Simulation summary

[r²SCAN+rVV10] MgZnTe2 (space group I-42d): average volume per atom = 30.7 A^3/atom
[r²SCAN+U] Rb4LiPu3O12 (space group I4/m): magnetic moment per atom = 0.15 Bohr magnetons per atom
[r²SCAN+U] CaWSbO6 (space group C2/c): band-gap shift per unit pressure = -6.3 meV/GPa, calculated volume deformation potential of the band gap aV = 0.58 eV, calculated rate of change of the minimum vertical gap with the natural logarithm of volume = -0.04 eV, fractional change in magnetic moment per fractional change in volume = 0.19, incompressibility K = 91.6 GPa
[r²SCAN+rVV10] Tl2AgInBr6 (space group P21/c): 6s orbital population per Tl atom (occupied states) = 2.0, mean energy of the filled thallium 6s states measured from the valence band edge = -3.38 eV, 6p orbital population per Tl atom (occupied states) = 0.8, 4d orbital population per Ag atom (occupied states) = 9.9, mean energy of the filled silver 4d states measured from the valence band edge = -2.18 eV, 5s orbital population per In atom (occupied states) = 0.9
[r2SCAN] BaSrAuGeSi2 (space group Fmmm): magnitude of CQ(Sr) = 13.4 MHz, highest nuclear quadrupole resonance frequency of strontium = 2.22 MHz, EFG tensor eigenvalue Vzz for Ge = 4.82 ×10²¹ V/m², magnitude of CQ(Ge) = 22.8 MHz, highest nuclear quadrupole resonance frequency of germanium = 3.78 MHz
[r2SCAN] Hf2ZrNiPd3As4 (space group Pm): ρλ product along the least favorable axis = 298 ×10⁻¹⁶ Ω m²
[r²SCAN+U] Ba2CeNbO6 (space group C2/m): G = 45.3 GPa, Young's modulus E = 122 GPa, Poisson's ratio ν = 0.35, ρ_calc = 6.27 g/cc, incompressibility K = 132 GPa, Ranganathan–Ostoja-Starzewski anisotropy index = 0.87
[r2SCAN] Sc2NbO5 (space group P21/c): ρ_calc = 4.68 g/cc, E_hull (compound itself excluded from the hull) = 71 meV/atom, E_coh = 7.00 eV/atom
[r²SCAN with HSE06 band edges] BaSr2GaO4F (space group I4/mcm), V_Ba defect: 0–0 transition energy for electron capture starting from charge state -1 = 4.31 eV, structural relaxation energy after a defect of charge -1 captures an electron = 1.28 eV, mean phonon energy Eph for capture of an electron by the -1 charge state = 51 meV, lower-bound estimate of the Huang–Rhys parameter S for electron trapping in charge state -1 = 25.0, classical energy barrier to non-radiative electron capture by the defect in charge state -1 = 1.79 eV, peak photon energy emitted if electron capture by the -1 charge state is radiative = 3.03 eV
[r2SCAN] Ti2RhPd5 (space group Pbam): volume-normalised absorption cross-section of a small spherical particle in water over 400–700 nm = 7.7 μm²/μm³, volume-normalised absorption cross-section of a small spherical particle in water over 700–1350 nm = 1.9 μm²/μm³
[r²SCAN+U+rVV10] K3Mn2SnCl9 (space group P-3m1): magnetic moment per atom = 0.00 Bohr magnetons per atom
[LDA] CO2 (space group P42/mnm), at 4 GPa (remark: without LO-TO splitting): highest-frequency Γ mode without LO–TO splitting = 2397 cm-1 [experiment: CO2 (alpha-CO2 (cubic), Pa-3): highest zone-centre phonon = 2344 cm⁻¹ (film, 65 K, infrared transmission spectroscopy)]
[r2SCAN] Zn2OSe (space group I-42d): refractive index for light polarized perpendicular to the c axis = 2.445, nc = 2.495
[r²SCAN+U+rVV10] In2TiCl5 (space group Cm): average volume per atom = 30.8 A^3/atom
[r2SCAN] CaNiGeN (space group P4/nmm): bulk modulus K = 116 GPa
[r²SCAN+U] Ba2VSi2O8 (space group P4bm): EFG tensor eigenvalue Vzz for Ba = -14.9 ×10²¹ V/m², electric field gradient asymmetry η at the barium nucleus = 0.11, magnitude of CQ(Ba) = 85.0 MHz, highest nuclear quadrupole resonance frequency of barium = 42.6 MHz, EFG tensor eigenvalue Vzz for V = 10.5 ×10²¹ V/m², electric field gradient asymmetry η at the vanadium nucleus = 0.00